Y8Co5 (P21/c, 52 atoms per cell, diffraction) | experimental | unit cell volume 1245 Å³, or 23.95 Å³ per atom
RhSn (B20, P213, Z = 4) | experimental | unit cell volume 134.4 Å³, or 16.80 Å³ per atom
GaPt3 (GaPt3 type, low-temperature, P4/mbm, 16 atoms per cell, X-ray powder diffraction) | experimental | unit cell volume 236.2 Å³, or 14.76 Å³ per atom
TlAgSe2 (P-31m, Z = 6, diffraction) | experimental | unit cell volume 672.2 Å³, or 28.01 Å³ per atom
BaHo2CoO5 (Pnma, Z = 4, diffraction) | experimental | unit cell volume 495.1 Å³, or 13.75 Å³ per atom
Cr2FeO4 (spinel, Fd-3m, 56 atoms per cell) | experimental | unit cell volume 584.5 Å³, or 10.44 Å³ per atom
Ca(OH)2 (P-3m1, 5 atoms per cell) | experimental | unit cell volume 54.78 Å³, or 10.96 Å³ per atom
Bi2CuO4 (kusachiite, P4/ncc, Z = 4) | experimental | unit cell volume 424.3 Å³, or 15.15 Å³ per atom
LaCuSO (P4/nmm, 8 atoms per cell, diffraction) | experimental | unit cell volume 136 Å³, or 17.00 Å³ per atom
C2H3N4S (P21/c, Z = 8, 296 K, diffraction) | experimental | unit cell volume 936.3 Å³, or 11.70 Å³ per atom
CuRh2O4 (I41/amd, 28 atoms per cell, 295 K, diffraction) | experimental | unit cell volume 301.3 Å³, or 10.76 Å³ per atom
Ni2P (P-62m, 9 atoms per cell, diffraction) | experimental | unit cell volume 100.3 Å³, or 11.15 Å³ per atom